Computed values

1. ZrHfCAs (P3m1, #156): SevenNet-l3i5 (machine-learned potential) (remark: doubtful: it relaxed to a cell whose proportions differ from the given one's by over 8%) energy of formation -0.93 eV per atom
2. hcp Zn, biaxial ε∥ = +2.4%, (0001) plane: PBEsol energy relative to the unstrained cell 7.451 meV/atom, mean in-plane stress, positive in tension 2.808 GPa
3. NaAsF6 (C2, #5): r2SCAN net moment 0.00 μB per atom
4. TlGaCr2O8 (C2/m): r2SCAN density 4.61 g/cm³, energy above competing phases -29 meV/atom, cohesive energy 4.67 eV/atom
5. SnCaBa (P4/nmm, #129): r2SCAN+rVV10 density 4.28 g/cm³, cohesive energy 3.46 eV/atom
6. Ag4K2Se3 (C2/m, #12): r2SCAN+rVV10 net moment 0.00 μB per atom
7. zinc-blende GaN(110) (F-43m, #216), 6.4 Å thin film: PBEsol+D3 surface ionization energy 5.88 eV [expt.: GaN (P63mc): surface ionisation energy = 7.5 eV (p-type; sum of electron affinity and band gap)]
8. Co2ReWSi2 (Imm2, #44): r2SCAN volume 11.8 Å³ per atom
9. ZnRe (P6_3/mmc, #194): r2SCAN density 13.81 g/cm³, cohesive energy 4.41 eV/atom, states at Fermi level 0.35 per eV per atom
10. TaMo2N3 (P-62m): MACE-MPA-0 (machine-learned potential) lowest optical phonon at the zone centre (negative if imaginary) 146.8 cm⁻¹
11. Na2FeO6P (P-1, #2): r2SCAN+U volume 11.5 Å³ per atom
12. Mn3AuN (Pm-3m), (210) surface: r2SCAN surface energy 1.74 J/m²
13. AgIrRu2 (Pmm2, #25): PET-OMAD-S (machine-learned potential) lowest optical phonon at the zone centre (negative if imaginary) 42.63 cm⁻¹
14. MoSi2-type PdTi2, biaxial ε∥ = -1.5%, (001) plane: MEAM (force field) (remark: doubtful: it relaxed to a cell whose proportions differ from the given one's by over 8%) energy relative to the unstrained cell 2.672 meV/atom, mean in-plane stress, positive in tension -1.721 GPa
15. ordered WS1.5Se0.5 (P2_1/m, #11), 2D form, 2-layer-thick film: HSEsol surface ionization energy 5.91 eV
16. TiNb2N3 (P-6m2), on the lattice of TiW2N3: LDA density of states within about 0.2 eV of the Fermi level 0.361 states/eV per atom
17. AlAuTa (P4_122, #91): r2SCAN calculated band gap 0.00 eV
18. NaNO2 (Imm2, #44), biaxial ε∥ = +1%, (010) plane: r2SCAN lattice constant b 5.358 Å, lattice constant c 5.552 Å, density 2.206 g/cm³, mean distance to the nearest neighbour 1.557 Å, strain normal to the (010) plane -0.488 % [expt.: NaNO2 (Imm2): a = 3.518, b = 5.382, c = 5.535 Å (120 K, on the paper's own axes); unstrained NaNO2 (body-centered orthorhombic, Imm2): density = 2.168 g/cm³]
19. NaLa(SO4)2·H2O (P3_121, #152): HSE06 with spin-orbit coupling spin splitting at the conduction edge in HSE06 0.000 meV, band gap with spin-orbit coupling in HSE06 7.74 eV, spin splitting at the valence edge in HSE06 4 meV, Rashba coefficient of the conduction edge in HSE06 0.00 eV Å, linear coefficient of the valence edge's spin splitting in HSE06 0.04 eV Å, excess of the least direct gap over the band gap with spin-orbit coupling in HSE06 0.00 eV
20. zinc-blende BeO: HSE06@PBE calculated smallest direct gap 9.551 eV [expt.: BeO (P63mc): band gap = 10.5 eV (300 K, average over anisotropy)]
21. A-type Lu2O3 (P-3m1, #164): HSE06 calculated least direct gap 5.47 eV, density 10.33 g/cm³ [expt.: Lu2O3 (Ia-3): density = 9.4 g/cm³ (powder); Lu2O3 (cubic, Ia-3): band gap = 5.8 eV]
22. half-Heusler PtScSb: r2SCAN+rVV10, harmonic root-mean-square displacement of Sb along one axis at 298 K by r2SCAN with dispersion forces 0.0665 Å
23. ordered Sr2AlTa0.5Nb0.5O6 (I4/mmm, #139): PBEsol energy of formation -3.12 eV per atom
24. NiMn3K4P4 (P-42m, #111): r2SCAN energy of formation -0.58 eV per atom
25. alpha-Bi2O3, biaxial ε∥ = +3%, (010) plane: CHGNet 0.3.0+D3(BJ) (machine-learned potential) (remark: doubtful: it relaxed to a cell whose proportions differ from the given one's by over 8%) volume 16.6 Å³ per atom [expt.: unstrained Bi2O3 (P21/c): volume = 16.51 Å³/atom (diffraction)]
26. AgAcBaO3 (Pmmn, #59): r2SCAN with independent particles and HSE06's gap, where absorption reaches 1 per μm (remark: by direct transitions alone, 0.35 eV above the indirect gap) photon energy at which absorption reaches 1 per μm 2.10 eV
27. GaNaH4 (Cmcm, #63): r2SCAN density 2.06 g/cm³, energy above competing phases -17 meV/atom, cohesive energy 2.37 eV/atom
28. V3SiB5 (Cmcm): PBE energy of formation -0.69 eV per atom
29. AlTm2B6 (Pbam, #55): r2SCAN volume 10.4 Å³ per atom
30. BeCO3 (P2_1, #4): HSE06 volume 9.2 Å³ per atom
31. CoH (Fm-3m, #225), double counting: fixed, kelvin: 600: PBEsol+DMFT at 600 K with a fixed double counting, paramagnetic paramagnet's gap by DMFT 0.0 eV, mass enhancement by DMFT 2.1, electronic heat capacity coefficient γ by DMFT, per formula unit 23.9 mJ/(mol K²), paramagnet's largest lasting local moment along one axis by DMFT 0.7 μB, largest instantaneous local moment along one axis by DMFT 1.51 μB
32. tetradymite-type Sb2SeTe2, 2D form, 3-layer-thick film: PBE+D3(BJ) cleavage energy 0.46 J/m²